Within rVV10, a 2D slab of rhombohedral TeSe2 [R-3m, no. 166] (number of layers: 2) is found to have a cleavage energy of 0.45 J m-2.

Li3La2AlSn4 [P-4m2] was studied in DFT-r2SCAN, where its volume-normalized absorption cross section of a small nanosphere in water (400–700 nm) equals 11 μm²/μm³ and its volume-normalized absorption cross section of a small nanosphere in water (700–1350 nm) equals 5.7 μm²/μm³.

Within r2SCAN+rVV10, Ga2Se3 [I41md] is found to have a bulk modulus B0 of 29 GPa. When Ga2Se3 (Cc) is measured, the bulk modulus is 51 GPa (powder, high-pressure X-ray diffraction).

In vacancy in SrLaInO4 [Pca21] (in the growth that favours it most) was studied in r2SCAN with HSE06 band edges (remark: further charges may be stable), where its defect formation energy at the valence band maximum (q = +1) equals 3.39 eV, its defect formation energy at the valence band maximum (q = 0) equals 4.51 eV, its defect formation energy at the valence band maximum (q = -1) equals 5.68 eV, its defect formation energy at the valence band maximum (q = -2) equals 6.75 eV and its defect formation energy at the valence band maximum (q = -3) equals 8.27 eV.

Within DFT-r2SCAN, orthorhombic Ba2In3Sn4 [Cmce, no. 64] is found to have a DOS(EF) (with SOC) of 0.41 per eV per atom.

Within DFT-r2SCAN, CuBe3AlO5 [R3m] is found to have an E_f of -2.69 eV per atom.

Within DFT-r2SCAN, tetragonal Co2IrPd7 [P4/mmm, no. 123] is found to have a formation energy ΔEcp relative to the most competing phases of 32 meV/atom and a DOS at EF of 1.09 per eV per atom.

trigonal TiGe2O6 [P-31m, no. 162] was studied in DFT-PBEsol, where its elastic tensor component C13 equals 150.2 GPa, its elastic tensor component C33 equals 329.8 GPa, its elastic tensor component C44 equals 167.0 GPa, its νH equals 0.254, its polycrystalline longitudinal sound velocity equals 8.689 km s⁻¹ and its vt (polycrystal) equals 4.992 km s⁻¹.

trigonal CaYPuO6 [P-31c, no. 163] was studied in DFT-r2SCAN, where its energy above the convex hull equals 83 meV/atom, its energy of cohesion equals 5.95 eV per atom, its mass density equals 5.85 g/cm3 and its formation energy with SOC equals -3.085 eV per atom.

Within DFT-r2SCAN, parawollastonite (CaSiO3) [P2_1/c, no. 14] is found to have an energy above the convex hull of 0.0 meV/atom, an energy of cohesion of 6.33 eV per atom and a mass density of 2.91 g/cm3. As measured, it has a density of 2.905 g/cm³.

dolomite CaMg(CO3)2 [R-3, no. 148] was studied in DFT-r2SCAN, where its energy above the convex hull equals 0.0 meV/atom, its energy of cohesion equals 5.93 eV per atom and its mass density equals 2.88 g/cm3. As measured, CaMg(CO3)2 (R-3) has a density of 2.86 g/cm³ (dolomite, 298 K, specific gravity).

monoclinic C6H10N4 [P2_1/c, no. 14] was studied in r2SCAN+rVV10, where its n-type DOS effective mass equals 4.0 mₑ, its effective DOS Nc (T = 300 K) equals 2e+20 cm^-3, its energy difference between the first and second conduction bands equals 0.00 eV, its valence-band hole effective mass equals 5.0 mₑ, its hole density-of-states effective mass equals 8.7 mₑ and its effective DOS Nv (T = 300 K) equals 6.4e+20 cm^-3.